Formula & Symmetry & System & Method & Remark & Result & expt. \\
\hline
AuAg$_2$Sb & P-3m1 & - & r2SCAN meta-GGA & - & D(E) averaged from about 0.2 eV below to about 0.2 eV above E$_F$ 0.313 states/eV per atom; Fermi-surface average of v$_F$ 10.26 10⁵ m/s & - \\
lanthanum zirconium oxide (La$_2$Zr$_2$O$_7$) & Fd-3m & - & PBEsol, Reuss's bound at 300 K & - & PBEsol-calculated K$_{Reuss}$ at room temperature 162 GPa & bulk modulus 168 GPa (powder, synchrotron XRD in a diamond anvil cell) \\
Mg$_2$AgIn & Fm-3m & - & r2SCAN meta-GGA & - & net magnetization 0.0 Bohr magnetons per atom & - \\
cesium magnesium tribromide & P6$_3$/mmc, no. 194 & - & r2SCAN+rVV10 & - & net magnetization 0.0 Bohr magnetons per atom & - \\
ordered AsSe$_{0.5}$S$_{0.5}$ & C2/c & - & r2SCAN+rVV10 & - & V/N 26 A^3/atom & - \\
SnAs2S & Pm & - & r2SCAN+rVV10 & - & net magnetization 0.0 Bohr magnetons per atom & - \\
IrGe & P6$_3$/mmc & - & r2SCAN meta-GGA & - & bulk modulus B$_0$ 207 GPa & - \\
Ti$_2$RuC & I4mm & - & r2SCAN meta-GGA & - & −Re(ε)/Im(ε) at a wavelength of 450 nm 0.00; spectral reflectance at 450 nm 60 %; reflectance difference between polarizations at 450 nm 1 points & - \\
GaIn$_2$P$_3$ & P3m1 & - & PET-MAD-S 1.6 (machine-learned potential) & - & formation energy per atom -0.4 eV per atom & - \\
UNi$_2$Al$_3$ & P6/mmm & - & r2SCAN meta-GGA & - & bulk modulus B$_0$ 126 GPa & bulk modulus 150 GPa (powder, 295 K, synchrotron XRD in diamond anvil cell) \\
Ba$_2$Mn$_3$Sb$_2$O$_2$ & I4/mmm & double counting: following, kelvin: 600 & PBEsol+DMFT at 600 K & - & relative spectral weight of the magnetic ions at the poorer edge of that gap 40 % & - \\
chalcopyrite zinc tin antimonide & - & - & r2SCAN+rVV10 & - & formation energy per atom -0.1 eV per atom & - \\
GdRh$_2$Si & Cmcm & - & r2SCAN meta-GGA & - & maximum on-site magnetic moment 7.05 μB; magnetisation μ$_{0M}$ 0.00 T; absolute DOS spin polarization at E$_F$ 0.0 %; ferromagnetic stabilization energy relative to the lowest competing magnetic order -5 meV per magnetic atom & - \\
Eu$_2$TaO$_2$N$_2$ & I4/mmm & - & r2SCAN+rVV10 & - & formation energy per atom -2.4 eV per atom & - \\
wurtzite zinc monosulfide & P6$_3$mc & - & DFT-LDA & - & effective mass of electrons 0.17 m0 & electron mass 0.28 m_e (experimental value quoted from Madelung's 1992 compilation) \\
GdBe$_4$B & P6/mmm & - & r2SCAN meta-GGA & - & volumetric mass density 5.08 g/cc; energy of cohesion 4.29 eV per atom; DOS(E$_F$) 0.11 per eV per atom & - \\
BaNi$_2$As$_4$ & I4/mmm & - & r2SCAN meta-GGA & - & volumetric mass density 6.24 g/cc; E$_{compound}$ − E$_{competing}$ phases 60 meV atom⁻¹; energy of cohesion 3.80 eV per atom; DOS(E$_F$) 0.39 per eV per atom & - \\
CuZnAsSe$_4$ & I-4 & - & r2SCAN+rVV10 with independent particles and HSE06's gap, where absorption reaches 1 per μm & by direct transitions alone, 0.11 eV above the indirect gap & photon energy at α = 1 × 10⁴ cm⁻¹ 1.31 eV & - \\
LuCd$_2$ & P6/mmm & wavelength: 550, thickness: 10 & r2SCAN+rVV10 & - & minimum plasma frequency over polarization directions 5.40 eV; spectral reflectance at 550 nm 53 %; −Re(ε)/Im(ε) at a wavelength of 550 nm 0.56; color coordinate L* 78; a* (redness/greenness) 7; b* 9 & - \\
CuPN2 & I-42d & - & r2SCAN, on the structure from r2SCANh & - & high-frequency dielectric constant calculated with r2SCAN 6.01 & - \\
NaLaBe$_4$N$_4$ & I4/mcm & - & HSE06 hybrid DFT & - & calculated E$_g$^dir 3.08 eV & - \\
Bi2Hg3Se2Cl8 & C2/m & - & r2SCAN meta-GGA & - & V/N 28 A^3/atom & - \\
NiPtAl$_2$ & Fm-3m & - & r2SCAN meta-GGA & - & formation energy per atom -0.9 eV per atom & - \\
hafnon (hafnium(IV) silicate) & - & - & DFT (PBEsol) & - & elastic modulus C$_{33}$ 488.3 GPa; elastic modulus C$_{44}$ 110.4 GPa; VRH Poisson's ratio 0.296; longitudinal sound velocity v$_l$ (polycrystalline) 7.357 km s⁻¹; isotropic aggregate V$_S$ 3.962 km s⁻¹; Debye temperature (elastic) 596.3 K & - \\